Crystal; Symmetry; experiment; Functional; Result
Na2TlInBr4; Amm2; -; HSE06 hybrid DFT; calculated smallest direct gap 2.46 eV
MgSc2Te2I4; C2/m; -; HSE06 hybrid DFT; calculated smallest direct gap 1.96 eV
Cs2AcBr5; C2/c, #15; -; HSE06 hybrid DFT; calculated smallest direct gap 5.35 eV
plumboselite (Pb3O2(SeO3)); -; -; HSE06 hybrid DFT; calculated smallest direct gap 3.58 eV
K3VSe4; Cmc21, #36; -; DFT (PBE); calculated smallest direct gap 1.14 eV
La2CoTcO6; P21/c, #14; -; r²SCAN+U; calculated smallest direct gap 1.48 eV
RbAlGe2O6; C2/m, #12; -; HSE06 hybrid DFT; calculated smallest direct gap 6.28 eV
In3SeBr3; P21, #4; -; HSE06 hybrid DFT; calculated smallest direct gap 1.95 eV
Cs2AgYCl6; Fm-3m; -; HSE06 hybrid DFT; calculated smallest direct gap 5.72 eV
RbZn2(BO3)Cl2; R32; -; HSE06 hybrid DFT; calculated smallest direct gap 5.97 eV
Li2GeO3; C2/m; Li2GeO3 (Cmc21): optical gap 6.0 eV; HSE06 hybrid DFT; calculated smallest direct gap 6.62 eV
CaTiF6; R-3, #148; -; HSE06 hybrid DFT; calculated smallest direct gap 7.12 eV
CsFeO2; Cc, #9; -; r²SCAN+U; calculated smallest direct gap 3.72 eV
NaGaSiTe4; I-4; -; r²SCAN+rVV10; calculated smallest direct gap 1.96 eV
Ga4SnTeSe3; Pnma; -; HSE06 hybrid DFT; calculated smallest direct gap 1.83 eV
NaLi2TaO4; Pmn21; -; HSE06 hybrid DFT; calculated smallest direct gap 6.52 eV
KBa2H2I3; I4mm, #107; -; HSE06 hybrid DFT; calculated smallest direct gap 4.10 eV
CaHfO3; Cmcm; -; HSE06 hybrid DFT; calculated smallest direct gap 4.88 eV
Na9H4F5; P2/m, #10; -; HSE06+D3; "calculated smallest direct gap 5.72 eV; theoretical density 2.34 g/cm3; energy relative to competing phases 5 meV per atom"
TlUS3; R-3, #148; -; HSE06 hybrid DFT; calculated smallest direct gap 1.35 eV
Rb2PtAs2; Cmcm, #63; -; HSE06 hybrid DFT; calculated smallest direct gap 1.21 eV
TlBa2BiS4; Cm, #8; -; HSE06 hybrid DFT; calculated smallest direct gap 1.80 eV
cubic GeTe; Fm-3m, #225; -; HSE06 hybrid DFT; calculated smallest direct gap 0.50 eV
BiInSe2; P-3m1, #164; -; r²SCAN+rVV10; calculated smallest direct gap 0.60 eV
RuP4H4; I222, #23; -; HSE06 hybrid DFT; calculated smallest direct gap 2.93 eV
CaSiP2; I-42d; -; r²SCANh; "calculated smallest direct gap 2.33 eV; theoretical density 2.50 g/cm3"
double perovskite Ba2CaMoO6; -; -; HSE06 hybrid DFT; calculated smallest direct gap 3.53 eV
AlV(BO3)2; R-3, #148; -; DFT (PBE); calculated smallest direct gap 0.51 eV
Ag2BaPbSe4; I222, #23; -; HSE06 hybrid DFT; calculated smallest direct gap 0.16 eV
Ba2YFe3O8; P4/mmm, #123; -; r2SCAN meta-GGA; calculated smallest direct gap 0.81 eV
Cs2ScInI6; P-3m1, #164; -; HSE06 hybrid DFT; calculated smallest direct gap 2.54 eV
Na2MnSe3; C2/m, #12; -; r2SCAN meta-GGA; calculated smallest direct gap 0.83 eV